First-principles data

Task: estimate the r2SCAN+rVV10 result for TlInSe2 [I-42d].
Answer: static permittivity that screens a point charge 19.3

Task: estimate the DFT (r2SCAN) result for Ba₂MgGa₇ [P4̄m2, no. 115].
Answer: elastic constant (C11) 84.8 GPa, elastic constant (C12) 27.8 GPa, elastic constant (C13) 35.6 GPa, elastic constant (C33) 83.8 GPa, elastic constant (C44) 46.0 GPa and elastic constant (C66) 39.0 GPa

Task: estimate the DFT (r2SCAN) result for Ga₂GeO₅ [Cmcm, no. 63].
Answer: mean electron effective mass 0.29 electron masses

Q: What does rVV10 give for an isolated sheet of TiCl₂ (titanium dichloride) [R3m, no. 160] (3 layers) (remark: doubtful)?
A: The surface ionization energy is 4.47 eV.

Task: estimate the r2SCAN+rVV10 result for Ag₂TcBr₆ [R3̄, no. 148].
Answer: field gradient Vzz (Ag) 3.26 ×10²¹ V/m², field gradient's asymmetry (Ag) 0.04, field gradient Vzz (Tc) 0.24 ×10²¹ V/m², field gradient's asymmetry (Tc) 0.49, quadrupole coupling size (Tc) 0.761 MHz and highest NQR line (Tc) 0.124 MHz

Q: What does DFT (r2SCAN) give for Fe2Rh3 [I4/mmm]?
A: The states at the Fermi level is 0.27 per eV per atom.

Q: What does r2SCAN+U shifted to the HSE06 gap give for Ba3CoNb2O9 [P-3m1]?
A: The refractive index at 589 nm (across c) is 2.24 and the refractive index at 589 nm (along c) is 2.22.

Q: What does r2SCAN+rVV10 give for NaRe2O2Cl6 [Immm]?
A: The interband ε2 (3 eV) is 4.2 and the interband ε2 (5 eV) is 3.4.

Task: estimate the SevenNet-l3i5 (machine-learned potential) result for CsNaPtH₂ [R3m, no. 160] (remark: doubtful: it relaxed to a cell whose proportions differ from the given one's by over 8%).
Answer: formation energy -0.24 eV per atom

Q: What does hybrid DFT (HSE06) give for the nitrogen self-interstitial in BaSi₇N₁₀ [Pc, no. 7]?
A: The transition level above valence band (+2/+1) is 0.58 eV, the transition level below conduction band (+2/+1) is 4.70 eV, the transition level above valence band (+1/0) is 1.57 eV, the transition level below conduction band (+1/0) is 3.70 eV, the transition level above valence band (0/-1) is 2.97 eV and the transition level below conduction band (0/-1) is 2.30 eV.

Q: What does DFT (r2SCAN) give for BaAl₂C₂ [P3̄m1, no. 164]?
A: The density is 4.68 g/cm³, the energy above competing phases is 141 meV/atom and the cohesive energy is 4.97 eV/atom.

Task: estimate the PBEsol+SOC result for Hf6NiSb2 [P-62m].
Answer: resistivity at 300 K (a) 200 μΩ cm and resistivity at 300 K (c) 18 μΩ cm

Task: estimate the DFT (r2SCAN) result for K2BaOsO5 [Immm].
Answer: energy above hull 0.0 meV/atom, cohesive energy 4.79 eV/atom, density 5.62 g/cm³ and formation energy with spin-orbit coupling -1.897 eV/atom

Q: What does AM05 give for Co₂B (dicobalt boride) [I4/mcm, no. 140] (at 7.5 GPa)?
A: The net magnetic moment is 0.60 μB per atom.
Experiment gives Co2B (I4/mcm) at ambient pressure a saturation moment per atom of 0.507 μB (printed per 3d atom).

Task: estimate the DFT (r2SCAN) result for La₂CoPtGe₄ [Amm2, no. 38].
Answer: states at the Fermi level 0.41 per eV per atom

Task: estimate the MACE-MPA-0 (a learned potential that was trained on PBE), at its own relaxed structure and not DFT's result for ScNi2 [Fd-3m].
Answer: formation energy -0.52 eV per atom
When it is measured, the formation enthalpy is -129 kJ/mol, or -0.446 eV per atom (by direct synthesis calorimetry).

Q: What does r2SCAN+SOC give for electrons in BaAs2F8 [C2/m]?
A: The Seebeck coefficient at 600 K (doping 1e+18 per cm³) is -718 μV/K, the Seebeck coefficient at 600 K (doping 1e+19 per cm³) is -520 μV/K, the Seebeck coefficient at 600 K (doping 1e+20 per cm³) is -323 μV/K and the Seebeck coefficient at 600 K (doping 1e+21 per cm³) is -133 μV/K.

Task: estimate the DFT (r2SCAN) result for LiTa₂NbO₈ [Cmmm, no. 65].
Answer: volume 12.5 Å³ per atom

Task: estimate the PBEsol+DMFT result for LaScNi₂Sn₂ [P3̄m1, no. 164].
Answer: largest lasting moment of a d shell in the paramagnet 0.056 μB, largest instantaneous moment of a d shell 0.988 μB and mass enhancement of the quasiparticles 1.192

Q: What does r2SCAN+rVV10 give for BaAu2SnS4 [I222]?
A: The lattice thermal conductivity along a at 300 K by the Boltzmann equation in r2SCAN is 1.69 W/(m K), the lattice thermal conductivity along b at 300 K by the Boltzmann equation in r2SCAN is 0.65 W/(m K), the lattice thermal conductivity along c at 300 K by the Boltzmann equation in r2SCAN is 1.29 W/(m K), the free path beyond which half of the heat is carried at 300 K by the Boltzmann equation in r2SCAN is 14.0 nm, the mean lattice thermal conductivity with one isotope of each element at 300 K by the Boltzmann equation in r2SCAN is 1.22 W/(m K) and the share of the heat-carrying phonons' scattering that is by four-phonon collisions at 300 K by the Boltzmann equation in r2SCAN is 13.7 %.

Task: estimate the DFT-PBEsol result for Cs₂PtBi₂ [Cmcm, no. 63] (remark: doubtful).
Answer: hole mass (harmonic mean over directions) 0.267 m_e

Task: estimate the rMS-RPBEl result for Sc₃SnC₂ [P6₃/mmc, no. 194].
Answer: formation energy -0.59 eV per atom

Q: What does DFT-PBEsol give for Mg₅CdS₂Se₄ [P1, no. 1]?
A: The transverse speed of sound in a polycrystal is 2.175 km/s and the elastic Debye temperature is 248.5 K.

Q: What does DFT (r2SCAN) give for TaNb₆Pd [I4/mmm, no. 139]?
A: The width of hyperbolic range is 0.00 eV and the mean interband ε2 from 800 to 2500 nm is 83.

Task: estimate the hybrid DFT (HSE06) result for amorphous Si20Te70.4Se9.6 (remark: a learned potential made the glass).
Answer: computed gap without tail states 1.680 eV

Task: estimate the PET-OMAD-S (machine-learned potential) result for Ta₄CdC₃ [P6₃/mmc, no. 194] (remark: without LO-TO splitting).
Answer: highest zone-center phonon frequency 703 cm⁻¹

Q: What does DFT (r2SCAN) give for SrZr₂O₅ [Cmcm, no. 63]?
A: The density is 5.00 g/cm³, the energy above competing phases is 46 meV/atom and the cohesive energy is 7.03 eV/atom.

Task: estimate the hybrid DFT (HSE06) result for InV₃O₉ [C2/c, no. 15].
Answer: computed band gap 4.33 eV

Q: What does DFT (r2SCAN) give for iridarsenite (iridium diarsenide)?
A: The energy above hull is 0.0 meV/atom, the cohesive energy is 4.84 eV/atom, the density is 10.73 g/cm³ and the formation energy with spin-orbit coupling is -0.546 eV/atom.
Experimentally, it has a density of 10.92 g/cm³ (arsenopyrite, 298 K).

Task: estimate the DFT (r2SCAN) result for a (001)-oriented Ti₂Ir surface [I4/mmm, no. 139] (terminated by a half layer of Ir over Ti).
Answer: surface energy 2.64 J/m²

Task: estimate the DFT (r2SCAN) result for Hf₂RuSi₂ [P4/mbm, no. 127].
Answer: nearest neighbours (Si–Si) 2.41 Å, nearest neighbours (Ru–Si) 2.44 Å and nearest neighbours (Hf–Si) 2.66 Å

Task: estimate the AM05 result for BaYS₂F [P4/mmm, no. 123].
Answer: hole mass (harmonic mean over directions) 0.546 m_e